Simulation summary

crystal & space group & system & method & remark & calculated band gap E$_g$ [eV] & measured \\
\hline
3R-molybdenum(IV) selenide & - & - & GW (G0W0@r2SCAN) & - & 1.27 & MoSe2 (3-layer polytype, R3m): optical gap 1.4 eV (nanostructure, 2 layers, 4 K, photoluminescence) \\
GaPt$_6$Ta & P4/mmm, tetragonal & - & HSE06 hybrid DFT & - & 0.00 & - \\
Ge2ON2 & Cmc21 & - & HSE06 hybrid DFT & - & 4.43 & - \\
Sn$_7$Ru$_3$ & Im$\bar{3}$m, cubic & - & r2SCAN meta-GGA & - & 0.00 & band gap 0 eV (metallic, no gap) \\
TaNbVWTe8 & Cm & +3% biaxial strain in the (100) plane & r2SCAN meta-GGA & - & 0.00 & - \\
Pb2In3PaTe6 & C2/m & - & r2SCAN+rVV10 & - & 0.51 & - \\
ZnZr$_2$As & P4/nmm, tetragonal & - & r2SCAN meta-GGA & - & 0.00 & - \\
CdAl4As4S & R3m & - & DFT-LDA & - & 1.51 & - \\
V4I3Br5 & Cm & - & evGW0@r2SCAN & not the ground state; doubtful: the step to a band edge, which was taken from another method's bands, may not hold here & 3.86 & - \\
BTe & Fmm2 & - & r2SCANh & - & 2.05 & - \\
Cd$_3$Li$_2$Br$_8$ & C2/m, monoclinic & - & HSE06 hybrid DFT & - & 3.95 & - \\
FeNaO$_6$I & P312, trigonal & under 5 GPa & M08-SO & - & 6.00 & - \\